Simulation summary

formula & space group & case & experimental value & theory & bulk elastic modulus [GPa] \\
\hline
tetragonal ordered In0.5Sc0.5N & P-4m2, No. 115 & - & - & revPBE & 121 \\
orthorhombic HgAg2Pd3Te2 & Pmma, No. 51 & - & - & r2SCAN+rVV10 & 115 \\
BaY2F8 & C2/m & - & - & r2SCAN meta-GGA & 89 \\
WNiB & Pnma & - & - & r2SCAN meta-GGA & 336 \\
B2 AlNi & - & - & bulk modulus 166 GPa & DFT-LDA & 187 \\
rock-salt ScSb & Fm-3m, No. 225 & - & bulk modulus 58 GPa & PET-OMAD-S (machine-learned potential) & 68 \\
Lu2VPO8 & I-4m2 & - & - & PET-OMAD-S (machine-learned potential) & 132 \\
tetragonal Ni9Ta2Zr & I4/mmm, No. 139 & - & - & r2SCAN meta-GGA & 220 \\
Ga2PAs & P3m1 & - & - & DFT (PBEsol) & 76 \\
hexagonal ZnNaGe & P63/mmc, No. 194 & - & - & r2SCAN meta-GGA & 36 \\
cubic KRbO & F-43m, No. 216 & - & - & r2SCAN+rVV10 & 32 \\
rhombohedral Al4C3 & - & - & bulk modulus 233 GPa & DFT (PBEsol) & 166 \\
Ir2Sb & Fm-3m & - & - & r2SCAN meta-GGA & 218 \\
trigonal AlBaGeH & P3m1, No. 156 & - & - & DFT (PBEsol) & 51 \\
rhombohedral InScTe2 & R-3m, No. 166 & - & - & r2SCAN+rVV10 & 37 \\
tetragonal Eu2CaBN3 & P4/mmm, No. 123 & - & - & r2SCAN meta-GGA & 82 \\
cubic BiSc & Fm-3m, No. 225 & keeping the ScSb lattice & - & DFT (PBE) & 80 \\
rhombohedral MgSO4 & R-3, No. 148 & - & MgSO4 (Cmcm): bulk modulus 64.11 GPa (neutron powder diffraction to 6.4 GPa at room temperature) & r2SCAN+rVV10 & 53 \\
tetragonal W11Pr4Ra9O48 & P-4, No. 81 & - & - & r2SCAN meta-GGA & 69 \\
cubic AuTa3 & Fm-3m, No. 225 & - & - & DFT (PBEsol) & 216 \\
AlN & - & [1-100] axis strained uniaxially by +1.2% & unstrained AlN (hexagonal, P63mc): bulk modulus 207.9 GPa & DFT (PBEsol) & 197 \\
Th2Zr3Si4 & P21/c & - & - & r2SCAN meta-GGA & 121 \\
orthorhombic WMoC & Pmn21, No. 31 & - & - & r2SCAN meta-GGA & 329 \\
rhombohedral MgSiSe3 & R-3, No. 148 & - & - & DFT (PBEsol) & 67 \\